According to r²SCAN, HfZr7 in Immm (remark: metallic, and in good metals electrons carry most of the heat) has a B/G ratio of 2.06, a longitudinal sound velocity of 4.64 km s⁻¹, a S-wave velocity VS of 2.52 km s⁻¹, a Debye sound velocity vD of 2.81 km s⁻¹, a characteristic Debye temperature Θ of 294 K and a minimum lattice thermal conductivity of 0.66 W m-1 K-1.

At the r²SCAN+rVV10 level, GeSb2Te4 in Pbam shows a B/G ratio of 2.55, a longitudinal sound velocity of 2.27 km s⁻¹, a S-wave velocity VS of 1.15 km s⁻¹, a Debye sound velocity vD of 1.29 km s⁻¹, a characteristic Debye temperature Θ of 120 K and a minimum lattice thermal conductivity of 0.25 W m-1 K-1. Experimentally, GeSb2Te4 (trigonal layered septuple-layer structure with Ge/Sb site disorder, R-3m) has a Debye temperature of 164 K (single crystal, calorimetric, low-temperature heat capacity fit).